Simulation summary

trigonal dibismuth tritelluride (space group P-3m1) by r²SCAN+rVV10 → average Bader charge of Bi 0.78 e, average Bader charge of Te -0.52 e
tetragonal V2MoGe2 (space group P4/mbm), +2% biaxial strain parallel to (110), zero out-of-plane strain by SevenNet-l3i5 (machine-learned potential) (remark: doubtful: it relaxed to a cell whose proportions differ from the given one's by over 8%) → E(ε) − E(0) 14.30 meV/atom, ⟨σ∥⟩ (tension positive) 7.452 GPa
tetragonal Mg3O(CO3)2 (space group I-42m) by r2SCAN → dE_g/dP 17.6 meV/GPa, calculated dE_g/d ln V -1.36 eV, calculated dE_g^dir/d ln V -1.58 eV, bulk modulus B 77.6 GPa
monoclinic Sc3OsC4 (space group C2/m) by r2SCAN → L* 71, a* value 2, CIELAB b* -1, C* 2
trigonal CaLaZn2As2 (space group P-3m1) by WC (remark: doubtful: it includes the strain energy of another functional's geometry) → formation enthalpy -0.77 eV per atom
Y2W2Si2C (space group C2/m) by r2SCAN → elastic constant C44 121 GPa, elastic constant C55 88.8 GPa, elastic constant C66 88.6 GPa, elastic constant C15 34.4 GPa, elastic constant C25 0.8 GPa, elastic constant C35 3.1 GPa
hexagonal tantalum disilicide, dilute limit of Mn doping by r2SCAN (remark: it replaces Ta) → ΔH_sol at saturation 0.92 eV, misfit volume ΔV -4.7 Å³ per solute atom, μ_solute 2.6 μ_B
Ca-terminated calcium zirconate (010) covered by osmium(0001) by r²SCAN+rVV10 (remark: this method failed a lab check: a work of adhesion's change between two substrates) → ideal work of separation 1.35 J m⁻², work of adhesion (capped at twice the metal surface energy) 1.35 J m⁻², contact angle 129 °
orthorhombic CaIrZnIn (space group Cmc21) by r2SCAN → Ir–Zn nearest-neighbor distance 2.63 Å, Ir–In nearest-neighbor distance 2.71 Å, Ca–Ir nearest-neighbor distance 2.94 Å
cubic LiCu2Ge (space group Fm-3m) by PBEsol → calculated density 6.990 g/cm^3, avg. NN distance rNN 2.517 Å, a-axis lattice constant 5.812 Å, mean distance d_avg of the 8 nearest atoms from the Cu site 2.517 Å; vs observed: a = 5.892 Å (diffraction)
cubic ZnSc2O4 (space group Fd-3m), temperature: 300 by Boltzmann equation in PET-MAD, on a structure that the potential relaxed and DFT didn't → mean phonon thermal conductivity κph at room temperature from the Peierls-Boltzmann equation with a learned interatomic potential 13.81 W/m-K, BTE-calculated κ_latt in the direction of easiest heat flow at room temperature (ML interatomic potential) 13.81 W/m-K, lowest principal lattice thermal conductivity (LTC) at room temperature from a phonon BTE calculation with a machine learning potential (MLP) 13.81 W/m-K, MLIP-based Boltzmann-transport lattice thermal conductivity anisotropy (highest/lowest direction) at room temperature 1.00, direction-averaged LTC in the isotopically pure limit at room temperature (MLP-based phonon BTE) 13.96 W/m-K, mean frequency-normalised phonon linewidth at room temperature from MLIP-based Boltzmann transport 1.88 %
Cr3N (space group P6322), -4.5% biaxial strain in the (0001) plane by PET-OMat-S (machine-learned potential) → lowest optical-branch frequency at the BZ center (negative for an imaginary mode) 121.3 cm⁻¹
tetragonal URh5Zn2 (space group I4/mmm) by r2SCAN → mean U Bader volume 16.4 Å^3, mean Rh Bader volume 15.7 Å^3, mean Zn Bader volume 10.8 Å^3
trigonal InGeS3 (space group P-31m) by r2SCAN → bulk modulus K 25 GPa
monoclinic YScFe2Ge2C (space group Cm) by r2SCAN → formation enthalpy -0.54 eV per atom
monoclinic C5H3N2S2 (space group P21) by r²SCAN+rVV10 → C–H nearest-neighbor distance 1.08 Å, C–N nearest-neighbor distance 1.33 Å, minimum C–C interatomic distance 1.39 Å, N–S nearest-neighbor distance 1.64 Å
hexagonal Fe6Al2B (space group P-62m) by r²SCAN+DMFT at 600 K with a fixed double counting → relative DMFT spectral weight of the magnetic ions at the poorer gap edge (taken as 0 for no gap or a gap set by a wide band) 0.00 %
(10-2)-oriented monoclinic SrP7 surface (space group P21/c), terminated by Sr over P by r2SCAN → mean of the two principal surface stresses (tension positive) 0.2 N/m
monoclinic KBPO4F (space group Cc), 300 K by r2SCAN → a-axis κph within one 100 nm crystallite 3.7 W/m-K, b-axis κph within one 100 nm crystallite 3.5 W/m-K, lattice thermal conductivity κL of an individual 100 nm crystallite along the c axis 0.76 W/m-K
paralstonite Ba0.5Ca0.5CO3, nitrogen at the oxygen position (N(O)), Wyckoff position 6g (0.19, 0.51, 0.64) by r²SCAN with HSE06 band edges (remark: further charges may be stable) → zero-phonon line energy E_ZPL for capture of an electron by the defect with charge 0 3.43 eV, lattice relaxation energy for electron capture by the 0 charge state 1.41 eV, mean phonon energy ħω for electron capture at q = 0 84 meV, S (Huang–Rhys, lower bound) for e⁻ capture at q = 0 16.9, classical NMP barrier (e⁻ capture, initial charge state 0) 0.72 eV, PL peak position for radiative electron capture by the 0 charge state 2.01 eV
monoclinic Ho2RhGe2 (space group C2/m) by r2SCAN → optical dielectric constant (real part, 633 nm) 3.6, ε2 at 633 nm 16
orthorhombic KSnH (space group Ama2) by r2SCAN (remark: without LO-TO splitting) → top zone-centre optical mode 1529 cm⁻¹
orthorhombic Ba4PtTi2O10 (space group Cmce), aluminum at the titanium position (Al(Ti)) by r²SCAN with HSE06 band edges → zero-phonon line energy E_ZPL for capture of an electron by the defect with charge 0 2.90 eV, lattice relaxation energy for electron capture by the 0 charge state 0.75 eV, mean phonon energy ħω for electron capture at q = 0 67 meV, S (Huang–Rhys, lower bound) for e⁻ capture at q = 0 11.3, classical NMP barrier (e⁻ capture, initial charge state 0) 1.52 eV, PL peak position for radiative electron capture by the 0 charge state 2.14 eV
monoclinic LaLuNb2O8 (space group Cm) by MACE-MPA-0 (machine-learned potential) → formation enthalpy -3.21 eV per atom